Calculated properties

PET-OMat-S (machine-learned potential) gives NiCu4Al5 intermetallic (space group P3m1) an atomic volume of 13.5 A^3/atom.
DFT (LDA) gives cadmium mercury sulfide (CdHg2S3) (space group Imm2) an atomic volume of 24.6 A^3/atom.
r2SCAN+rVV10 gives indium chromium telluride (InCrTe2) (space group R-3m) an atomic volume of 26.7 A^3/atom.
DFT (r2SCAN) predicts that strontium scandium rhodium boride (SrScRh6B4) (space group Pmmm) has an atomic volume of 13.0 A^3/atom.
HISS predicts that CdIn4Sb4S (space group R3m) has an atomic volume of 32.7 A^3/atom.
SevenNet-0 (machine-learned potential) gives Y4P3 (space group R-3m) (at 4 GPa) an atomic volume of 23.3 A^3/atom.
DFT (r2SCAN) gives thallium manganese tin sulfide (Tl2Mn2SnS6) (space group C2/m) an atomic volume of 23.4 A^3/atom.
hybrid DFT (HSE06) predicts that Ca2MgWO6 (space group P21/c) has an atomic volume of 11.6 A^3/atom. Experiment gives it a volume of 11.60 Å³/atom (293 K, diffraction).
r2SCAN+U gives lithium nickel oxide (Li6Ni5O10) (space group P-1) an atomic volume of 8.9 A^3/atom.
DFT (r2SCAN) gives strontium platinum germanide (Sr2Pt2Ge) (space group C2/c) an atomic volume of 23.4 A^3/atom.
DFT (r2SCAN) gives La2Rh4AuSn3 (space group P-4m2) an atomic volume of 21.5 A^3/atom.
r2SCAN+rVV10 predicts that CsKMgCl4 (space group P21/m) has an atomic volume of 30.5 A^3/atom.